Americium's first ionization energy is 5.97 eV. The element tungsten has a first ionization energy of 7.86 eV.